Simulation summary

Within r2SCAN meta-GGA, boron trioxide (C2) is found to have a volumetric mass density of 1.85 g/cm3 and an energy of cohesion of 6.69 eV atom⁻¹. In experiments on B2O3 (amorphous, vitreous), the density is 1.81 g/cm³. In experiments on B2O3 (phase not stated), the cohesive energy is 3145.7 kJ/mol (298 K, standard enthalpy of atomisation).

Within r2SCAN meta-GGA, CsRb(SCN)<sub>2</sub> (P1) is found to have a volumetric mass density of 2.68 g/cm3 and an energy of cohesion of 4.54 eV atom⁻¹.

Li7Fe2O2Cl9 (Immm) was studied in r2SCAN+U+rVV10, where its volumetric mass density equals 2.58 g/cm3 and its decomposition energy ΔE<sub>d</sub> (compound minus competing phases) equals 20 meV per atom.

manganese monoxide (P6<sub>3</sub>/mmc) was studied in r2SCAN+U, where its volumetric mass density equals 5.36 g/cm3 and its decomposition energy ΔE<sub>d</sub> (compound minus competing phases) equals 38 meV per atom. Experimentally, MnO (manganosite, Fm-3m) has a density of 5.46 g/cm³.

Within r2SCAN meta-GGA, LaMgSi2 (I41/amd) is found to have a volumetric mass density of 4.21 g/cm3, a decomposition energy ΔE<sub>d</sub> (compound minus competing phases) of -32 meV per atom, an energy of cohesion of 4.37 eV atom⁻¹ and a density of states at the Fermi level of 0.22 per eV per atom.

Sc<sub>6</sub>Hg<sub>2</sub>B (P-3m1) was studied in r2SCAN meta-GGA, where its volumetric mass density equals 6.05 g/cm3, its energy of cohesion equals 3.80 eV atom⁻¹ and its density of states at the Fermi level equals 0.54 per eV per atom.

RbKSe2 (P-62m) was studied in r2SCAN+rVV10, where its volumetric mass density equals 3.25 g/cm3, its decomposition energy ΔE<sub>d</sub> (compound minus competing phases) equals 7 meV per atom and its energy of cohesion equals 2.90 eV atom⁻¹.

Na<sub>3</sub>AlP<sub>2</sub> (Ibam) was studied in DFT (PBE), where its volumetric mass density equals 1.91 g/cm3, its decomposition energy ΔE<sub>d</sub> (compound minus competing phases) equals -68 meV per atom and its energy of cohesion equals 2.81 eV atom⁻¹. Experiment gives it a density of 1.94 g/cm³ (orthorhombic, calculated from X-ray cell).

Na2O (Fm-3m) was studied in DFT (PBEsol), where its volumetric mass density equals 2.436 g/cm3, its avg. NN distance r<sub>NN</sub> equals 2.394 Å, its cell parameter a equals 5.529 Å and its average distance from the O site to its 8 nearest neighbors equals 2.394 Å. Measurements on it find a density of 2.39 g/cm³ (fluorite, X-ray) and a = 5.55 Å (295 K).

Within r2SCAN+rVV10, K<sub>5</sub>Sb<sub>2</sub>Br (I4/mcm) is found to have a volumetric mass density of 2.93 g/cm3 and an energy of cohesion of 2.32 eV atom⁻¹.

Within r2SCAN meta-GGA, Zn(NH<sub>2</sub>)<sub>2</sub> (I-42d) is found to have a volumetric mass density of 2.42 g/cm3 and an energy of cohesion of 3.26 eV atom⁻¹. Measurements on Zn(NH2)2 (amorphous) find a density of 2.13 g/cm³ (298 K).

CsBiHgTe<sub>3</sub> (Cmcm) was studied in r2SCAN+rVV10, where its volumetric mass density equals 6.87 g/cm3, its decomposition energy ΔE<sub>d</sub> (compound minus competing phases) equals -22 meV per atom and its energy of cohesion equals 2.51 eV atom⁻¹.

Within r2SCAN meta-GGA, AgMo<sub>3</sub>Te<sub>3</sub> (P6<sub>3</sub>/m) is found to have a volumetric mass density of 7.05 g/cm3, a decomposition energy ΔE<sub>d</sub> (compound minus competing phases) of 62 meV per atom, an energy of cohesion of 3.98 eV atom⁻¹ and a density of states at the Fermi level of 0.11 per eV per atom.

Within r2SCAN+rVV10, Rb<sub>3</sub>KNa<sub>2</sub>P<sub>2</sub> (P-3m1) is found to have a volumetric mass density of 2.60 g/cm3, a decomposition energy ΔE<sub>d</sub> (compound minus competing phases) of 0 meV per atom and an energy of cohesion of 1.98 eV atom⁻¹.

Within r2SCAN meta-GGA, Sc<sub>3</sub>TiCo<sub>2</sub> (Fd-3m) is found to have a volumetric mass density of 4.87 g/cm3, a decomposition energy ΔE<sub>d</sub> (compound minus competing phases) of 53 meV per atom, an energy of cohesion of 4.57 eV atom⁻¹ and a density of states at the Fermi level of 0.79 per eV per atom.

ZrPtCuIn (F-43m) was studied in r2SCAN meta-GGA, where its volumetric mass density equals 11.19 g/cm3, its decomposition energy ΔE<sub>d</sub> (compound minus competing phases) equals 34 meV per atom, its energy of cohesion equals 5.08 eV atom⁻¹ and its density of states at the Fermi level equals 0.34 per eV per atom.

Within r2SCAN meta-GGA, WReB7 (P-3m1) is found to have a volumetric mass density of 9.89 g/cm3, a decomposition energy ΔE<sub>d</sub> (compound minus competing phases) of 19 meV per atom, an energy of cohesion of 6.81 eV atom⁻¹ and a density of states at the Fermi level of 0.10 per eV per atom.

Within r2SCAN meta-GGA, Na3YF6 (Pc) is found to have a volumetric mass density of 3.27 g/cm3, a decomposition energy ΔE<sub>d</sub> (compound minus competing phases) of 54 meV per atom and an energy of cohesion of 4.80 eV atom⁻¹.

Lu<sub>2</sub>ZnS<sub>4</sub> (Fd-3m) was studied in r2SCAN+rVV10, where its volumetric mass density equals 5.83 g/cm3, its decomposition energy ΔE<sub>d</sub> (compound minus competing phases) equals 22 meV per atom and its energy of cohesion equals 5.23 eV atom⁻¹.

Within rev-vdW-DF2, Bi<sub>2</sub>OS<sub>2</sub> (P4/nmm) is found to have a volumetric mass density of 7.51 g/cm3 and a decomposition energy ΔE<sub>d</sub> (compound minus competing phases) of -7 meV per atom.

CsWSbO6 (Imma) was studied in r2SCAN meta-GGA, where its volumetric mass density equals 6.48 g/cm3, its decomposition energy ΔE<sub>d</sub> (compound minus competing phases) equals 6 meV per atom and its energy of cohesion equals 5.24 eV atom⁻¹.

KRh<sub>4</sub>O<sub>8</sub> (I4/m) was studied in DFT (PBE), where its volumetric mass density equals 6.07 g/cm3, its decomposition energy ΔE<sub>d</sub> (compound minus competing phases) equals -66 meV per atom, its energy of cohesion equals 4.69 eV atom⁻¹ and its density of states at the Fermi level equals 0.56 per eV per atom.

KIr<sub>2</sub>B<sub>2</sub> (I4/mmm) was studied in r2SCAN meta-GGA, where its volumetric mass density equals 8.12 g/cm3, its decomposition energy ΔE<sub>d</sub> (compound minus competing phases) equals -64 meV per atom, its energy of cohesion equals 5.83 eV atom⁻¹ and its density of states at the Fermi level equals 0.24 per eV per atom.

Within r2SCAN meta-GGA, FePO4 (C222) is found to have a volumetric mass density of 1.67 g/cm3. When FePO4 (α, trigonal, P3121) is measured, the density is 3.02 g/cm³.

Within r2SCAN meta-GGA, KPt<sub>6</sub>TlB<sub>2</sub> (P6/mmm) is found to have a volumetric mass density of 15.31 g/cm3, a decomposition energy ΔE<sub>d</sub> (compound minus competing phases) of -19 meV per atom, an energy of cohesion of 5.26 eV atom⁻¹ and a density of states at the Fermi level of 0.24 per eV per atom.

Within r2SCAN meta-GGA, LiHgAlF<sub>6</sub> (P-31c) is found to have a volumetric mass density of 5.46 g/cm3, a decomposition energy ΔE<sub>d</sub> (compound minus competing phases) of 0 meV per atom and an energy of cohesion of 4.18 eV atom⁻¹.

Within r2SCAN meta-GGA, NiFeO(AsO<sub>4</sub>) (Imma) is found to have a volumetric mass density of 4.75 g/cm3, a decomposition energy ΔE<sub>d</sub> (compound minus competing phases) of 51 meV per atom and an energy of cohesion of 4.68 eV atom⁻¹.

Cu<sub>2</sub>MoTe<sub>4</sub> (I-42m) was studied in rev-vdW-DF2, where its volumetric mass density equals 6.34 g/cm3.

FeZrOF<sub>5</sub> (Pm) was studied in r2SCAN+U, where its volumetric mass density equals 3.80 g/cm3 and its decomposition energy ΔE<sub>d</sub> (compound minus competing phases) equals 166 meV per atom.

Within r2SCAN meta-GGA, MgMn<sub>2</sub>Ni<sub>3</sub>Si<sub>3</sub> (Pnma) is found to have a volumetric mass density of 5.74 g/cm3, a decomposition energy ΔE<sub>d</sub> (compound minus competing phases) of 33 meV per atom, an energy of cohesion of 4.48 eV atom⁻¹ and a density of states at the Fermi level of 0.45 per eV per atom.

Within r2SCAN meta-GGA, CoPt<sub>3</sub>Sb<sub>8</sub> (R-3) is found to have a volumetric mass density of 10.08 g/cm3, a decomposition energy ΔE<sub>d</sub> (compound minus competing phases) of 38 meV per atom, an energy of cohesion of 3.90 eV atom⁻¹ and a density of states at the Fermi level of 0.30 per eV per atom.

potassium hexafluoronickelate (Fm-3m) was studied in r2SCAN meta-GGA, where its volumetric mass density equals 3.21 g/cm3 and its energy of cohesion equals 3.79 eV atom⁻¹.